What is the first ionisation energy of technetium (Tc)? It is 7.12 eV. Ruthenium (Ru)'s first ionisation energy is 7.36 eV.